DFT results

Q: What does PBE give for CsCl-type rhodium aluminide (remark: doubtful: it includes the strain energy of another functional's geometry)?
A: The E_f is -1.0 eV/atom.
In the lab, it shows a formation enthalpy of -212.7 kJ/mol, or -1.102 eV/atom (powder, direct synthesis calorimetry).

Task: estimate the LDA result for hexagonal S2Se2TaW (space group P-6m2, #187) (remark: doubtful: it includes the strain energy of another functional's geometry).
Answer: E_f -0.9 eV/atom

Task: estimate the r²SCAN+rVV10 result for tetragonal H5K2Pt (space group P4/mmm, #123).
Answer: E_f -0.4 eV/atom

Task: estimate the r²SCAN+rVV10 result for monoclinic O7PdSV (space group P2_1, #4).
Answer: E_f -1.5 eV/atom

Q: What does rev-vdW-DF2 give for tetragonal Ag2Si2Sr (space group I4/mmm, #139)?
A: The E_f is -0.3 eV/atom.

Task: estimate the r2SCAN result for orthorhombic As2MoTi (space group Pmc2_1, #26).
Answer: E_f -0.7 eV/atom

Task: estimate the r2SCAN result for Sc2Cr3Si4 (space group Pnma).
Answer: E_f -0.5 eV/atom

Task: estimate the r2SCAN result for rhombohedral LiNbSTe (space group R3m, #160).
Answer: E_f -1.1 eV/atom

Task: estimate the r²SCAN+rVV10 result for tetragonal F2MoO4Re (space group P4/mmm, #123).
Answer: E_f -2.1 eV/atom

Q: What does r2SCAN give for monoclinic GeHKSi (space group P2_1/m, #11)?
A: The E_f is -0.2 eV/atom.

Q: What does r2SCAN give for rhombohedral magnesium metasilicate (space group R-3c, #167)?
A: The E_f is -2.8 eV/atom.
Experimentally, MgSiO3 (enstatite (α1), Pbca) has a formation enthalpy of -1550 kJ/mol, or -3.213 eV/atom (298 K).

Q: What does r²SCAN+rVV10 give for orthorhombic IrNiPS3 (space group Pmn2_1, #31)?
A: The E_f is -0.6 eV/atom.